formula, symmetry, system, theory, remark, result, observed
monoclinic Cr₅InSe₈, #12, -, r2SCAN, -, shear modulus 29.3 GPa; Young's modulus 74.0 GPa; Poisson ratio 0.26; density 5.51 g/cm³; hydrostatic bulk modulus 50.5 GPa; universal anisotropy index 0.46, -
KMgBi, P4/nmm, -, r2SCAN+rVV10, -, "rms displacement at 298 K (K, c) 0.152 Å; rms displacement at 298 K (K, perpendicular to c) 0.151 Å; rms displacement at 298 K (Mg, c) 0.135 Å; rms displacement at 298 K (Mg, perpendicular to c) 0.118 Å; rms displacement at 298 K (Bi, c) 0.123 Å; rms displacement at 298 K (Bi, perpendicular to c) 0.111 Å", -
NiAu2, I4/mmm, -, TM, -, reflectance at 589 nm 60.88 %; refractive index at 589 nm 2.504; extinction coefficient at 589 nm 3.651; refractive index at 193 nm 1.502; extinction coefficient at 193 nm 1.646, -
orthorhombic C₄H₇GaO₈, #72, -, r2SCAN, -, r2SCAN gap without the coupling 5.14 eV, -
triclinic Cl₈H₂KP, #2, -, r2SCAN+rVV10, -, volume 22.1 Å³ per atom, -
trigonal MoNbO₆Pa, #163, -, r2SCAN+U, -, mean Bader charge (Pa) 2.86 e; mean Bader charge (Nb) 2.55 e; mean Bader charge (Mo) 2.04 e; mean Bader charge (O) -1.24 e, -
monoclinic MnO₇P₂, #14, -, r2SCAN+U, -, energy above hull 14 meV/atom; density 3.21 g/cm³, -
tetragonal CoNi₂V, #123, -, r2SCAN, -, field gradient Vzz (V) 0.16 ×10²¹ V/m²; field gradient's asymmetry (V) 0.00; quadrupole coupling size (V) 0.199 MHz; highest NQR line (V) 0.043 MHz; field gradient Vzz (Co) -1.50 ×10²¹ V/m²; field gradient's asymmetry (Co) 0.00, -
cubic Be₂₃Ti₆, #225, -, r2SCAN, -, mean Bader charge (Ti) 1.04 e, -
monoclinic CrSb₂Se₆Tl₃, #12, -, r2SCAN+rVV10, -, site moments (Cr) 2.92 μB, -
monoclinic Cu₂InO₆Ru, #15, -, r2SCAN+U, -, "electrons per atom (filled shells, Ru 4d) 5.5; band centre from the valence band top (filled shells, Ru 4d) -4.54 eV; electrons per atom (filled shells, O 2p) 4.9; band centre from the valence band top (filled shells, O 2p) -3.66 eV", -
Ge₂₁Sn₁₂Se₆₇ glass, -, -, r2SCAN with HSE06's shift, "a learned potential made the glass; this method failed a lab check: Tauc gap, between like materials", computed Tauc gap 1.355 eV, -
Y2HfAg, P4/mmm, -, r2SCAN, -, bulk modulus 68 GPa, -
rhombohedral Ba₃GdIrO₆, #167, -, r2SCAN, -, nearest neighbours (Ir–O) 2.12 Å; nearest neighbours (Gd–O) 2.32 Å; nearest neighbours (Ba–O) 2.68 Å, -
AgSCl5, Imma, -, HSE06, -, computed least direct gap 1.98 eV; computed band gap with spin-orbit coupling 1.78 eV, -
LiCu3Si, R3m, -, the RPA on formation and cohesion (on r2SCAN's orbitals), -, formation energy by the RPA -0.109 eV per atom; cohesive energy by the RPA 3.24 eV per atom, -
monoclinic Ba₂Cm(BO₃)₂Cl, #11, -, r2SCAN, -, "electrons per atom (filled shells, Ba 5p) 5.9; band centre from the valence band top (filled shells, Ba 5p) -11.72 eV; electrons per atom (filled shells, Cm 6d) 1.2; band centre from the valence band top (filled shells, Cm 6d) -4.04 eV; electrons per atom (filled shells, Cm 5f) 7.1; band centre from the valence band top (filled shells, Cm 5f) -0.85 eV", -
FeCu, P4/mmm, -, PBEsol+SOC, -, net magnetic moment 1.25 μB per atom, "FeCu (alloy, Fm-3m): saturation moment per atom = 1.162 μB (0 K, saturation magnetization)"
monoclinic BaCo₂O₇Sn₂, #12, -, r2SCAN+U, -, volume 12.4 Å³ per atom, -
hexagonal AsBBa₃O₃, #194, arsenic-on-oxygen antisite defect, HSE06, further charges may be stable, transition level above valence band (+2/+1) 0.04 eV; transition level below conduction band (+2/+1) 2.26 eV; transition level above valence band (+1/-1) 0.96 eV; transition level below conduction band (+1/-1) 1.34 eV, -
orthorhombic CdCu₂Se₄Si, #31, -, "Kwant, on bands from HSE06 with spin-orbit coupling", -, peak forward tunnelling current 1.4 log₁₀ of A/cm²; tunnelling resistance at zero bias -3 log₁₀ of Ω cm²; tunnelling current at a reverse bias of 0.3 V 3.35 log₁₀ of A/cm², -
KBe3VF9, P-6c2, -, r2SCAN+U, -, quadrupole coupling size (Be) 0.269 MHz; highest NQR line (Be) 0.147 MHz; field gradient Vzz (V) 0.149 ×10²¹ V/m²; field gradient's asymmetry (V) 0.00; quadrupole coupling size (V) 0.187 MHz; highest NQR line (V) 0.040 MHz, -
TbAg2In, Fm-3m, "(100) surface, ending in half a plane of Ag over TbIn", r2SCAN, -, work function 3.95 eV, -
rhombohedral LaAlO3, R-3c, Si on Al's site, HSE06, shallow levels aren't counted, only stable charge 1 e, -